Calculated properties

When orthorhombic Ni2AlB2 [No. 65] is calculated with SCAN (remark: doubtful: it includes the strain energy of another functional's geometry), the formation enthalpy is -0.27 eV atom⁻¹.

We ran r2SCAN on orthorhombic SrAg2HfF8 [No. 47] and found that its formation enthalpy is -3.10 eV atom⁻¹.

When monoclinic Pb4Se2STe [No. 6] is calculated with PBEsol, the formation enthalpy is -0.37 eV atom⁻¹.

When GdNi [Cmcm] is calculated with vdW-DF2, the formation enthalpy is -0.55 eV atom⁻¹. Experiment gives it a formation enthalpy of -60.6 kJ/mol (powder, direct synthesis calorimetry).